LaYTa2O8 in P2, no. 3 by CHGNet 0.3.0 (machine-learned potential) → average volume per atom 13.4 Å³/atom
Co3N in P-6m2, no. 187 by DFT-PBEsol → average volume per atom 9.2 Å³/atom
Cr2GaC in P63/mmc by rev-vdW-DF2 → average volume per atom 11.0 Å³/atom
Sr2Ir3PdAs4 in P-4m2, no. 115 by DFT-r2SCAN → average volume per atom 19.1 Å³/atom
In6HfS8 in Fm-3m by r2SCAN+rVV10 → average volume per atom 22.8 Å³/atom
InAlI4 in P21/m, no. 11 by r2SCAN+rVV10 → average volume per atom 41.1 Å³/atom
Rb2Ag2PuSe4 in C2/m, no. 12 by r2SCAN+rVV10 → average volume per atom 27.7 Å³/atom
NaLiTlSb in R3m, no. 160 by WC (remark: doubtful: it relaxed to a cell whose proportions differ from the given one's by over 8%) → average volume per atom 27.1 Å³/atom
YPt2Cu in I4/mmm, no. 139 by r2SCAN+SOC → average volume per atom 16.9 Å³/atom
Cd5OTe4 in I-4m2, no. 119, -2.4% uniaxial strain along [001] by DFT-r2SCAN → average volume per atom 29.9 Å³/atom
Sm3GaO6 in Cmc21, no. 36 by DFT-r2SCAN → average volume per atom 14.2 Å³/atom [measured: volume = 14.28 Å³/atom (diffraction)]
TiWC2 in R-3m by DFT-r2SCAN → average volume per atom 10.2 Å³/atom
In2Ga2S3Se in P3m1, no. 156, at 3 GPa by PET-MAD-S 1.6+D3(BJ) (machine-learned potential) → average volume per atom 22.8 Å³/atom
LaCuSi in P4/nmm, no. 129 by PET-OMat-S (machine-learned potential) → average volume per atom 20.9 Å³/atom [measured: LaCuSi (P63/mmc): volume = 21.41 Å³/atom (diffraction)]
LiTlZrF6 in P312, no. 149, -1.5% biaxial strain in the (0001) plane by BEEF-vdW → average volume per atom 18.2 Å³/atom
Cr3Si-type V3Ge by AM05 → average volume per atom 13.0 Å³/atom [measured: volume = 13.48 Å³/atom (diffraction)]